Calculated properties

formula & symmetry & theory & remark & energy of formation [eV/atom] & experiment \\
\hline
Li2YBiTe4 & P2/m & PET-MAD-S 1.6 (machine-learned potential) & - & -1.1 & - \\
K2MnVF6 & Fm-3m & r2SCAN+U & - & -3.1 & - \\
Ho6FeSb2 & P-62m & r2SCAN+rVV10 & - & -0.7 & - \\
Ta2NbB6 & P6/mmm & mBEEF & - & -0.6 & - \\
LuCoC & P21/c & DFT-r2SCAN & - & -0.2 & - \\
LaFBrI & R3m & rVV10 & - & -2.9 & - \\
BaAsPN4 & Cc & DFT (LDA) & doubtful: it includes the strain energy of another functional's geometry & -0.6 & - \\
CaMgAgAuCd & C222_1 & PBEsol+D3(BJ) & - & -0.4 & - \\
MnCo4Zn2 & Cmmm & DFT-r2SCAN & - & 0.0 & - \\
AcRhPN & P4/nmm & DFT-r2SCAN & - & -1.3 & - \\
B2 MgAg & Pm-3m & rev-vdW-DF2 & - & -0.3 & formation enthalpy -36.9 kJ/mol, or -0.191 eV per atom (at 273 K, by solution calorimetry) \\
α-SnSe & Pnma & RPBE & - & -0.4 & formation enthalpy -21.7 kcal/mol (298 K, hot-zone calorimetry) \\